Computed values

Experiment gives LuPO4 (I41/amd) a bulk modulus of 169.3 GPa (Hill average of elastic constants measured by Brillouin scattering). When zircon-type LuPO4 (I41/amd) is calculated with PBEsol, the bulk modulus is 157 GPa. As measured, unstrained AlAs (F-43m) has a thermal conductivity of 84 W/(m K) (bulk, approximate value) and a thermal conductivity of 91 W/(m K) (300 K, handbook value). As measured, unstrained AlAs (sphalerite, F-43m) has a thermal conductivity of 84 W/(m K) (300 K). We ran PBEsol on zinc-blende AlAs (F-43m) (-1.6% uniaxial strain along [001]) and found that its lowest optical phonon at the zone centre (negative if imaginary) is 353.6 cm⁻¹, its mean lattice thermal conductivity at 300 K is 73.54 W/(m K), its lattice thermal conductivity across the c axis at 300 K is 74.38 W/(m K), its lattice thermal conductivity along the c axis at 300 K is 71.85 W/(m K) and its mean lattice thermal conductivity at 300 K with a single isotope of each element is 73.54 W/(m K).